DFT results

At the DFT (r2SCAN) level, NaLi2BP2O8 (P-1) shows a V/N of 10 A^3/atom. Experimentally, it has a volume of 10.50 Å³/atom (293 K, diffraction). At the DFT (r2SCAN) level, tetragonal tungsten disilicide shows a V/N of 13 A^3/atom. In experiments on it, the volume is 13.48 Å³/atom (diffraction). According to DFT (r2SCAN), AuMgYb (Pnma) has a V/N of 23 A^3/atom. Measurements on it find a volume of 23.21 Å³/atom (diffraction). According to DFT (r2SCAN), BaHgPa2O7 (I-4m2) has a V/N of 17 A^3/atom. At the DFT (r2SCAN) level, CuIr3Ba2Sb4 (P-4m2) shows a V/N of 23 A^3/atom. At the DFT (r2SCAN) level, Sc5RbS8 (C2/m) shows a V/N of 23 A^3/atom. According to DFT (r2SCAN), In2Au5Sb2 (P-1) has a V/N of 23 A^3/atom. At the PET-OMAD-S (machine-learned potential) level, Ir4Ru (I4/m) shows a V/N of 14 A^3/atom. According to DFT-PBEsol, TiCs2F4Cl2 (C2/m) has a V/N of 26 A^3/atom. At the DFT-PBEsol level, Hg2B (P-3m1) shows a V/N of 18 A^3/atom. According to r2SCAN+rVV10, V2Bi4O11 (P1) has a V/N of 17 A^3/atom. According to r2SCAN+U, Li4VB2O6 (Pnnm) has a V/N of 9 A^3/atom.